DFT results

formula; space group; case; method; remark; result; expt.
Ba2C2I; P-1; -; r2SCAN+rVV10; -; "G-modulus 15.2 GPa; Young modulus 39.4 GPa; transverse contraction ratio 0.30; theoretical density 4.69 g/cm³; K 32.0 GPa; elastic anisotropy (universal index) 1.2"; -
Mn7GeN2; P4/mmm; -; r2SCAN; -; "G-modulus 65.2 GPa; Young modulus 163 GPa; transverse contraction ratio 0.25; theoretical density 6.37 g/cm³; K 108 GPa; elastic anisotropy (universal index) 0.29"; -
tetragonal Sn2CuPt9; P4/mmm, No. 123; -; r2SCAN; -; "principal EFG component V_zz at the Sn site 0.59 ×10²¹ V/m²; electric field gradient asymmetry η at the tin nucleus 0.00"; -
tetragonal Ir5Mo4Nb; P4/mmm, No. 123; -; r2SCAN; -; ρλ along the worst axis 13.2 ×10⁻¹⁶ Ω m²; -
alpha-phosphorus(V) nitride; C2/c, No. 15; interstitial Cu atom, in equilibrium with the host's decomposition products; r2SCAN with HSE06 band edges; -; "E_f(q = +2, E_F = E_VBM) 0.16 eV; E_f(q = +1, E_F = E_VBM) 0.39 eV; E_f(q = 0, E_F = E_VBM) 4.09 eV; E_f(q = -1, E_F = E_VBM) 6.14 eV"; -
trigonal LiRbGeF6; P312, No. 149; -; r2SCAN; -; "absorption edge at α = 10 μm⁻¹ 8.035 eV; reflectivity at 589 nm 2.579 %; refractive index at 589 nm 1.383; optical extinction coefficient at a wavelength of 589 nm 0.000; refractive index at 193 nm 1.473; optical extinction coefficient at a wavelength of 193 nm 0.000"; -
ZnSnAs2(100) [I-42d] on top of Ar(100) [Fm-3m]; -; -; r2SCAN+rVV10; -; "ideal work of separation (W_sep) 0.0190 J m⁻²; d_min (film–substrate) 3.66 angstrom; interface dipole potential -0.271 eV"; -
trigonal Au5AgSe3; P-3m1, No. 164; -; r2SCAN+rVV10; -; E_f 0.1 eV/atom; -
cubic Ag2MgLa; Fm-3m, No. 225; -; r2SCAN; -; calculated electronic band gap 0.0 eV; -
TiAl(101) on LiTaO3(11−20) (lithium niobate structure); -; -; r2SCAN+rVV10; -; equilibrium interfacial distance d_0 2.00 angstrom; -
cubic KRbCsSb; F-43m, No. 216; -; HLE17; doubtful; direction-averaged hole mass m_h (harmonic mean) 1.006 mₑ; -
Sr4BiPI2; P2/m; -; r2SCAN+rVV10; -; "principal EFG component V_zz at the Bi site 12.6 ×10²¹ V/m²; electric field gradient asymmetry η at the bismuth nucleus 0.82; magnitude of the Bi quadrupole coupling constant 129 MHz; highest Bi NQR frequency 20.2 MHz; principal EFG component V_zz at the P site 1.57 ×10²¹ V/m²; electric field gradient asymmetry η at the phosphorus nucleus 0.86"; -
monoclinic UCa2Cs3S6; C2/m, No. 12; -; r2SCAN+rVV10; -; effective mass of electrons 6.30 mₑ; -
monoclinic Np3NiK2O12; C2/m, No. 12; -; r2SCAN; -; mean atomic volume 17 Å^3/atom; -
cubic boron nitride; F-43m, No. 216; -; PET-OMat, harmonic, on a structure that the potential relaxed and DFT didn't; without LO-TO splitting; highest optical phonon frequency at Γ 1010 cm^-1; highest zone-centre phonon 1055 cm⁻¹ (zinc blende, UV Raman)
monoclinic Ga8AgPd2; C2/m, No. 12; -; r2SCAN; -; "average atomic basin volume of palladium from Bader analysis 19.8 Å3; average atomic basin volume of silver from Bader analysis 18.5 Å3; average atomic basin volume of gallium from Bader analysis 17.1 Å3"; -